Simulation summary

Formula  Space group  Functional  Volume [Å³ per atom]  observed
CuHgSCl  Pmma, orthorhombic  HSE06+D3  21.9  CuHgSCl (Pbam): volume 22.36 Å³/atom (diffraction)
antifluorite lithia  -  rigid-ion Morse (force field)  8.2  volume 8.26 Å³/atom (diffraction)